* ordered InP0.8Sb0.2 (Imm2): GFN1-xTB (tight binding) atomic volume 27.8 Å^3/atom
* RhCu7 (Fm-3m), ε_biax = +2% in the (001) plane: PET-MAD-S 1.6 (machine-learned potential) atomic volume 12.0 Å^3/atom
* Pb2SnS3 (Immm), ε_biax = +0.5% in the (010) plane: GGA-PBEsol atomic volume 25.2 Å^3/atom
* Ru2NbIn (Fm-3m): r2SCAN meta-GGA atomic volume 15.9 Å^3/atom
* Rb2KRhF6 (Fm-3m): r2SCAN meta-GGA atomic volume 17.6 Å^3/atom; vs experimental value: volume 17.48 Å³/atom (diffraction)
* Sc2ZrNiAu2Al3 (Amm2): r2SCAN meta-GGA atomic volume 17.5 Å^3/atom
* chalcopyrite copper gallium telluride, +1.5% axial strain in the [110] direction: r2SCAN+SOC atomic volume 27.5 Å^3/atom
* TaNb6Au (Pm-3): GGA-PBEsol atomic volume 17.6 Å^3/atom
* La8CoRhPd2 (P2/m): r2SCAN meta-GGA atomic volume 31.5 Å^3/atom
* LaNi2Al2 (Fddd): r2SCAN meta-GGA atomic volume 18.0 Å^3/atom
* RbPdRhF6 (Imma): r2SCAN meta-GGA atomic volume 16.4 Å^3/atom
* BaGd2Se3 (C2/m): HSE06 hybrid DFT atomic volume 27.7 Å^3/atom
* ordered Sn1.25Si0.75Pb (P3m1), ε_biax = +3% in the (11-20) plane: r2SCAN meta-GGA atomic volume 34.5 Å^3/atom
* AuGaSe2 (R-3m): GGA-PBEsol atomic volume 23.3 Å^3/atom
* TiP2O6F2 (P-3), at 0.5 GPa: r2SCAN+D3(BJ) atomic volume 12.5 Å^3/atom
* FeSi-type ruthenium monosilicide, -1.5% axial strain in the [001] direction: r2SCAN meta-GGA atomic volume 13.0 Å^3/atom
* BaCa2S3 (P-3m1): r2SCAN+rVV10 atomic volume 25.9 Å^3/atom
* C10H11CdNO8 (P-1): r2SCAN+rVV10 atomic volume 9.2 Å^3/atom
* ordered KGa0.5Al0.5Te2 (I-4): r2SCAN+rVV10 atomic volume 35.1 Å^3/atom
* RhNi2Cu2Al5 (P4mm): SevenNet-l3i5 (machine-learned potential) atomic volume 12.9 Å^3/atom
* tricopper antimonide (I4/mmm): HSE06 hybrid DFT atomic volume 14.9 Å^3/atom
* ordered In0.875Al0.125As (F-43m): r2SCAN meta-GGA atomic volume 27.7 Å^3/atom
* In2Ga3PAs4 (R3m): r2SCAN meta-GGA atomic volume 24.5 Å^3/atom
* Ti7W5 (Cmmm), ε_biax = +1.5% in the (001) plane: GGA-PBEsol atomic volume 16.2 Å^3/atom